{"compound": "GaAl3As4", "space_group": "P-43m", "system": "+3% (001) biaxial strain", "method": "r2SCAN meta-GGA", "remark": "without LO-TO splitting", "maximum zone-center phonon frequency (no LO-TO splitting) [1/cm]": 372}
{"compound": "CsRb2MgCl5", "space_group": "Immm", "method": "PET-OMat-S (machine-learned potential)", "remark": "without LO-TO splitting", "maximum zone-center phonon frequency (no LO-TO splitting) [1/cm]": 248}
{"compound": "Mn2CoGa", "space_group": "F-43m", "system": "+3.6% biaxial strain in (001), no Poisson relaxation", "method": "SevenNet-l3i5 (machine-learned potential)", "remark": "without LO-TO splitting", "maximum zone-center phonon frequency (no LO-TO splitting) [1/cm]": 212}
{"compound": "rock-salt indium(II) selenide", "space_group": "Fm-3m", "system": "+2.25% (001) biaxial strain", "method": "GGA-PBEsol", "remark": "doubtful: the k-mesh, or the interpolation on it, may be too coarse; without LO-TO splitting", "maximum zone-center phonon frequency (no LO-TO splitting) [1/cm]": 130, "lab value": "unstrained InSe (γ (3R), R3m): highest zone-centre phonon 225 cm⁻¹ (single crystal, A1 nonpolar mode, Raman scattering)"}
{"compound": "CaAg2RuF8", "space_group": "P2/m", "method": "r2SCAN meta-GGA", "remark": "has imaginary modes; without LO-TO splitting", "maximum zone-center phonon frequency (no LO-TO splitting) [1/cm]": 581}
{"compound": "NaICl2", "space_group": "C2/c", "system": "-1% (001) biaxial strain", "method": "r2SCAN meta-GGA", "remark": "without LO-TO splitting", "maximum zone-center phonon frequency (no LO-TO splitting) [1/cm]": 264}
{"compound": "Zn2Sc6O", "space_group": "Fm-3m", "system": "on the lattice of Mg2Sc6O", "method": "HSEsol", "remark": "without LO-TO splitting", "maximum zone-center phonon frequency (no LO-TO splitting) [1/cm]": 366}
{"compound": "AgGaTeS", "space_group": "I2_12_12_1", "method": "r2SCAN+rVV10", "remark": "has imaginary modes; without LO-TO splitting", "maximum zone-center phonon frequency (no LO-TO splitting) [1/cm]": 330}
{"compound": "In4P3Bi", "space_group": "P-43m", "method": "GFN1-xTB (tight binding)", "remark": "without LO-TO splitting", "maximum zone-center phonon frequency (no LO-TO splitting) [1/cm]": 295}
{"compound": "Ge6SiO8", "space_group": "F-43m", "method": "GGA-PBEsol", "remark": "without LO-TO splitting", "maximum zone-center phonon frequency (no LO-TO splitting) [1/cm]": 856}
{"compound": "AgF2", "space_group": "Cmce", "method": "r2SCAN meta-GGA", "remark": "has imaginary modes; without LO-TO splitting", "maximum zone-center phonon frequency (no LO-TO splitting) [1/cm]": 454}
{"compound": "Zr3VO", "space_group": "Pm-3m", "method": "GGA-PBEsol", "remark": "without LO-TO splitting", "maximum zone-center phonon frequency (no LO-TO splitting) [1/cm]": 547}
{"compound": "LiNbO3", "space_group": "P63", "method": "HSE06 hybrid DFT", "remark": "without LO-TO splitting", "maximum zone-center phonon frequency (no LO-TO splitting) [1/cm]": 879, "lab value": "LiNbO3 (R-3): highest zone-centre phonon 738 cm⁻¹ (powder, Raman scattering)"}
{"compound": "monoclinic gallia", "method": "r2SCAN meta-GGA", "remark": "without LO-TO splitting", "maximum zone-center phonon frequency (no LO-TO splitting) [1/cm]": 761, "lab value": "highest zone-centre phonon 766.7 cm⁻¹ (β, 298 K, Ag(10), highest Raman-active mode)"}
{"compound": "Bi2TiO5", "space_group": "Cmc2_1", "method": "r2SCAN+rVV10", "remark": "without LO-TO splitting", "maximum zone-center phonon frequency (no LO-TO splitting) [1/cm]": 851}
{"compound": "Y6As2Sb3Bi", "space_group": "C2/m", "method": "PET-OMAD-S (machine-learned potential)", "remark": "without LO-TO splitting", "maximum zone-center phonon frequency (no LO-TO splitting) [1/cm]": 190}
{"compound": "Ir3Zn", "space_group": "Cmmm", "method": "vdW-DF-cx", "remark": "without LO-TO splitting", "maximum zone-center phonon frequency (no LO-TO splitting) [1/cm]": 237}
{"compound": "SrIn2P2", "space_group": "P63/mmc", "method": "GGA-PBEsol", "remark": "without LO-TO splitting", "maximum zone-center phonon frequency (no LO-TO splitting) [1/cm]": 277}
{"compound": "Ti3N", "space_group": "R-3c", "method": "GGA-PBEsol", "remark": "without LO-TO splitting", "maximum zone-center phonon frequency (no LO-TO splitting) [1/cm]": 598}
{"compound": "SrPdAl3", "space_group": "I4mm", "method": "HSE06 hybrid DFT", "remark": "without LO-TO splitting", "maximum zone-center phonon frequency (no LO-TO splitting) [1/cm]": 287}
{"compound": "L12 ScIr3", "space_group": "Pm-3m", "method": "r2SCAN meta-GGA", "remark": "without LO-TO splitting", "maximum zone-center phonon frequency (no LO-TO splitting) [1/cm]": 259}
{"compound": "Ca11Al14O32", "space_group": "C2", "method": "r2SCAN meta-GGA", "remark": "without LO-TO splitting", "maximum zone-center phonon frequency (no LO-TO splitting) [1/cm]": 980}
{"compound": "RbAgTe", "space_group": "P4/nmm", "method": "HSE06 hybrid DFT", "remark": "without LO-TO splitting", "maximum zone-center phonon frequency (no LO-TO splitting) [1/cm]": 105}
{"compound": "Nb2CAs MAX phase", "method": "HSEsol", "remark": "without LO-TO splitting", "maximum zone-center phonon frequency (no LO-TO splitting) [1/cm]": 646}
{"compound": "Sr2(Se2O5)(SeO3)", "space_group": "P-1", "method": "r2SCAN meta-GGA", "remark": "without LO-TO splitting", "maximum zone-center phonon frequency (no LO-TO splitting) [1/cm]": 901}
{"compound": "2H-carborundum", "method": "GFN1-xTB (tight binding)", "remark": "without LO-TO splitting", "maximum zone-center phonon frequency (no LO-TO splitting) [1/cm]": 712, "lab value": "SiC (3-layer polytype, F-43m): highest zone-centre phonon 795 cm⁻¹ (Raman)"}
{"compound": "sodium trichloromercurate", "space_group": "Pnma", "method": "r2SCAN+rVV10", "remark": "has imaginary modes; without LO-TO splitting", "maximum zone-center phonon frequency (no LO-TO splitting) [1/cm]": 345}
{"compound": "Bi4Se2S", "space_group": "R-3m", "method": "BEEF-vdW", "remark": "without LO-TO splitting", "maximum zone-center phonon frequency (no LO-TO splitting) [1/cm]": 201}
{"compound": "Rb2PdF5", "space_group": "P4/mmm", "system": "-2.4% (100) biaxial strain", "method": "SevenNet-l3i5 (machine-learned potential)", "remark": "without LO-TO splitting", "maximum zone-center phonon frequency (no LO-TO splitting) [1/cm]": 470}
{"compound": "Y2GeRuO8", "space_group": "C2", "method": "r2SCAN meta-GGA", "remark": "without LO-TO splitting", "maximum zone-center phonon frequency (no LO-TO splitting) [1/cm]": 796}
{"compound": "Y3Au2Cu3", "space_group": "P-62m", "method": "PET-OMat-S (machine-learned potential)", "remark": "without LO-TO splitting", "maximum zone-center phonon frequency (no LO-TO splitting) [1/cm]": 179}
{"compound": "In3S4", "space_group": "Fd-3m", "method": "r2SCAN meta-GGA", "remark": "without LO-TO splitting", "maximum zone-center phonon frequency (no LO-TO splitting) [1/cm]": 292}